Computed values

Task: estimate the r²SCAN+rVV10 result for the (0001) surface plane of Bi10Se3 (space group R-3m, rhombohedral) (terminated by Bi over Bi, Bi, Bi and Se).
Answer: γ_surf 0.27 J/m²

Task: estimate the HSE06 result for CuPN2 (space group I-42d) (+1.2% biaxial strain in the (001) plane).
Answer: strong-absorption onset (α = 10 μm⁻¹) 4.822 eV, optical reflectance for 589 nm light 14.63 %, 589 nm refractive index 2.239, 589 nm extinction coefficient 0.000, 193 nm refractive index 2.581 and 193 nm extinction coefficient 0.794

Task: estimate the r2SCAN result for CaIn2SiO6 (space group Cc, monoclinic) (ε_biax = -3.6% in the (001) plane, all other strains zero).
Answer: m_e* 0.37 mₑ

Task: estimate the r2SCAN result for RhPtAl (space group Pnma, orthorhombic).
Answer: logarithmic derivative of the magnetic moment with respect to volume 3.27 and bulk modulus B 225 GPa

Task: estimate the HSE06 result for the (11-20) surface of Hf4AlC2Se (space group P-6m2) (8.3 Å film) (remark: doubtful: it includes the strain energy of another functional's geometry).
Answer: γ_surf 2.30 J/m²

Q: What does r2SCAN give for Y3Mg4 (space group P6_3/m, hexagonal)?
A: The Y 4d contribution to N(E_F) in states per eV per Y atom is 1.29.

Task: estimate the r²SCAN+U result for CuAuF5 (space group P-1, triclinic).
Answer: density 6.16 g/cc and energy above the convex hull of competing phases 2 meV/atom

Task: estimate the r²SCAN+rVV10 result for C6H4N2O6 (space group P2_1/c, monoclinic).
Answer: average volume per atom 9.6 Å3/atom
In the lab, C6H4N2O6 (P21/c) shows a volume of 10.29 Å³/atom (293 K, diffraction).

Task: estimate the r²SCAN with HSE06 band edges result for the NbB/GaN (000-1) interface (remark: this method failed its lab check).
Answer: n-SBH 0.16 eV and p-SBH 3.00 eV

Task: estimate the r²SCAN+rVV10 result for K2PbPuSe4 (space group P2/m).
Answer: average Bader volume of K 21.8 Å^3, average Bader volume of Pb 25.8 Å^3, average Bader volume of Pu 20.7 Å^3 and average Bader volume of Se 38.1 Å^3

Q: What does r2SCAN give for TiNiB (space group Cmcm)?
A: The electric field gradient V_zz at Ti is -0.75 ×10²¹ V/m², the titanium electric field gradient (EFG) asymmetry parameter is 0.43, the Ti NQCC (absolute value) is 4.48 MHz, the highest nuclear quadrupole resonance frequency of titanium is 0.942 MHz, the electric field gradient V_zz at Ni is -4.38 ×10²¹ V/m² and the nickel electric field gradient (EFG) asymmetry parameter is 0.07.

Q: What does HSE12 give for Ba2LaBiO6 (space group C2/m) (-4.5% uniaxial strain along [010], other dimensions held)?
A: The computed band gap is 4.31 eV.
Measurements on unstrained Ba2LaBiO6 (C2/m) find a band gap of 1.6 eV (optical absorption).